Ta5B6 in Cmmm by r²SCAN -> directionally averaged linear thermal expansion coefficient α_L at 1000 K 6.8 ×10⁻⁶ K⁻¹, directionally averaged linear thermal expansion coefficient α_L at 1300 K 6.9 ×10⁻⁶ K⁻¹
Al3GaMg2 in R-3m by r²SCAN -> bulk modulus 68 GPa
NiRuGeSi in P2_1 by r²SCAN -> shortest interatomic distance 2.355 angstrom
AlFeLi4O6 in C2 by r²SCAN+U -> Fe–O nearest-neighbor distance 1.86 angstrom, Al–O nearest-neighbor distance 1.89 angstrom, Li–O nearest-neighbor distance 1.98 angstrom
CuK4RbO2Se in P4/mmm by DD-r²SCANH -> calculated E_g (direct) 4.139 eV
Zn5Ir6Ge(010) surface in Cmmm, thickness t = 19.1 Å by PBEsol -> D(E) averaged from about 0.2 eV below to about 0.2 eV above E_F 0.534 states/eV per atom
Ga2TiHf in I4_1md by r²SCAN (remark: The state that began with all its spins parallel has lost its moments, and lies 10 meV per spin above this order in r2SCAN, which is far less than parallel spins do in the model. So its spins don't follow the model, and none of these values can be relied on) -> paramagnetic Curie–Weiss temperature -114 K
TaMgB4 in Immm by r²SCAN -> mean atoms-in-molecules (AIM) basin volume for Mg 4.6 Å³, mean atoms-in-molecules (AIM) basin volume for Ta 12.3 Å³, mean atoms-in-molecules (AIM) basin volume for B 9.5 Å³
BiInSe2 in R3m by optB86b-vdW -> calculated E_g (direct) 0.651 eV
CeRu4P12 in Im-3, on the r2SCAN structure by r²SCAN+DMFT at 600 K with a fixed double counting and no 4f levels on trivalent Ce, paramagnetic -> calculated band gap 0.00 eV; vs experimental value: band gap = 0.09 eV (filled skutterudite, resistivity)
Al2IrMgBa in P4/mmm by r²SCAN -> ε_2 at 3 eV excluding the intraband (Drude) term 17, ε_2 at 5 eV excluding the intraband (Drude) term 6.1
Au6Sn12Ge in R-3 by r²SCAN -> germanium 4s occupation number per atom 1.5, germanium 4s band centre (filled states only, Fermi level at zero) -8.69 eV, germanium 4p occupation number per atom 2.8, germanium 4p band centre (filled states only, Fermi level at zero) -3.74 eV
Al3CuLa4O12 in Im-3m by r²SCAN -> bulk modulus 206 GPa
TiNb3O6(11-20) [R-3] on a PbTe(100) [Fm-3m] substrate by r²SCAN+rVV10 with HSE06 band edges -> valence band offset (film relative to the substrate) -0.82 eV
Cu2Si in Immm by r²SCAN -> Cu 3d partial density of states at the Fermi level per eV per Cu atom 0.089, Si 3p partial density of states at the Fermi level per eV per Si atom 0.28
GaP(110) [F-43m] covered by Ti2O3(01-12) [R-3c] by r²SCAN+rVV10 -> shortest nearest-neighbour distance across the interface 2.15 angstrom, interface dipole potential step ΔV -2.00 eV
InNdPbCl6 in P-31c by r²SCAN+rVV10 -> in-plane (ab) electron effective mass 4.8 m_0, effective mass of electrons along the crystallographic c axis 2.4 m_0
Zn2In2S5 in R3m, S vacancy, site 3a at 0 0 0.95 by r²SCAN+rVV10 with HSE06 band edges (remark: further charges may be stable; The perfect crystal gains by a distortion that a defect or a carrier set off in another calculation, so it is probably unstable at 0 K, and these numbers are for the undistorted form) -> charge-state transition level (2+/0) referenced to the VBM 0.24 eV, charge-state transition level (2+/0) under the CBM 0.62 eV
PuAgBa3S6 in R-3c by r²SCAN+rVV10 -> size of the spin moment per plutonium atom with spin-orbit interaction included 3.17 μB
Sr3P2F in C2/c, 3d5/2 core orbital of strontium by HSE06 -> binding energy relative to the valence band maximum 131.74 eV
In3PtLa6 in Pnnm by r²SCAN -> DOS at E_F with SOC 0.85 per eV per atom
Mo2YCsO8 in P2/c by r²SCAN -> largest ω_LO among the polar modes 966 cm⁻¹
Ba3SrMg4F16 in Cm by r²SCAN -> n for E ∥ (θ = 53° from z, φ = 0° from x) 1.466, n for E ∥ (θ = 37° from z, φ = 180° from x) 1.485, index of refraction for b-polarized light 1.493
Hf7Sc in Immm by r²SCAN -> ε_2 at 0.5 eV excluding the intraband (Drude) term 56, ε_2 at 0.75 eV excluding the intraband (Drude) term 49, ε_2 at 1 eV excluding the intraband (Drude) term 49, ε_2 at 1.25 eV excluding the intraband (Drude) term 45, ε_2 at 1.5 eV excluding the intraband (Drude) term 32, ε_2 at 2 eV excluding the intraband (Drude) term 23
AgNdAs2 in P4/nmm by r²SCAN -> mean atomic volume 21.7 Å³ per atom; vs experimental value: AgNdAs2 (Pmmn): volume = 21.34 Å³/atom (diffraction)
BeSiB in F-43m, using the BeAlB cell parameters by vdW-DF2 -> calculated band gap 0.00 eV
SnRh5Si in P4/mmm by r²SCAN -> calculated band gap 0.00 eV
InAg4Sc in P6/mmm by r²SCAN -> ε_2 at 0.5 eV excluding the intraband (Drude) term 96, ε_2 at 0.75 eV excluding the intraband (Drude) term 46, ε_2 at 1 eV excluding the intraband (Drude) term 31, ε_2 at 1.25 eV excluding the intraband (Drude) term 19, ε_2 at 1.5 eV excluding the intraband (Drude) term 13, ε_2 at 2 eV excluding the intraband (Drude) term 7.6
delta-MoN in P6_3mc by r²SCAN -> calculated band gap 0.00 eV; vs experimental value: band gap = 0 eV (hexagonal, ordered, a metal, no gap)
AuAgScY in F-43m by r²SCAN -> density of electronic states at ε_F 0.62 per eV per atom
NpMnNaBr6 in P-31c by r²SCAN+U -> mean atomic volume 32.2 Å³ per atom
PbCrO4 in I41/amd by r²SCAN+rVV10 -> net spin moment 0.00 μ_B/atom